First-principles data

Nb, +1.5% biaxial (001) strain at constant perpendicular cell length
functional: optB86b-vdW
DOS within ~0.2 eV of EF: 1.554 states/eV per atom
Fermi velocity averaged over the Fermi surface: 5.468 10⁵ m/s
intraband plasma frequency ωp (isotropic average): 9.120 eV
intraband plasma frequency ωp (E ∥ ab): 9.073 eV
ħω_p,c: 9.214 eV
ρ × λ (directional average): 3.921 10⁻¹⁶ Ω m²
expt.: unstrained Nb (Im-3m): plasma energy 7.91 eV (from infrared Drude fit, optical), plasma energy 7.21 eV (from infrared Drude fit, optical), product of resistivity and mean free path 3.7 10⁻¹⁶ Ω m² (the empirical constant of Goodman and Kuhn)

tetragonal tungsten nitride W2N (No. 141)
functional: GGA-PBEsol
DOS within ~0.2 eV of EF: 0.572 states/eV per atom
intraband plasma frequency ωp (isotropic average): 5.652 eV
intraband plasma frequency ωp (E ∥ ab): 5.873 eV
ħω_p,c: 5.182 eV
ρ × λ (directional average): 8.273 10⁻¹⁶ Ω m²
basal-plane resistivity scaling figure of merit (ρ0λ): 7.776 10⁻¹⁶ Ω m²

hcp Ti
functional: r²SCAN
DOS within ~0.2 eV of EF: 0.906 states/eV per atom
Fermi velocity averaged over the Fermi surface: 2.944 10⁵ m/s
intraband plasma frequency ωp (isotropic average): 3.903 eV
intraband plasma frequency ωp (E ∥ ab): 3.847 eV
ħω_p,c: 4.012 eV
ρ × λ (directional average): 12.11 10⁻¹⁶ Ω m²
expt.: plasma energy 2.52 eV (Drude fit by eye to infrared optical constants)

orthorhombic palladium ruthenium platinum silicide Pd3Ru2PtSi3 (No. 38), +1% (001) biaxial strain
functional: GGA-PBEsol
DOS within ~0.2 eV of EF: 0.541 states/eV per atom
E(ε) − E(0): 1.489 meV per atom
mean in-plane stress σ∥ (positive = tensile): 1.919 GPa